Simulation summary

* O$_4$UZr in P-1, No. 2: r2SCAN atomic volume 13.0 Å³ per atom
* TbRe4Si2 in Cmmm: r2SCAN atomic volume 16.5 Å³ per atom
* fcc Ir in Fm-3m, No. 225, at 10 GPa: PBEsol atomic volume 13.7 Å³ per atom [measured: Ir (Fm-3m) at ambient pressure: volume 14.15 Å³/atom (diffraction)]
* Cs2TlBiF6 in Fm-3m: HSE06 atomic volume 24.2 Å³ per atom [measured: volume 23.01 Å³/atom (diffraction)]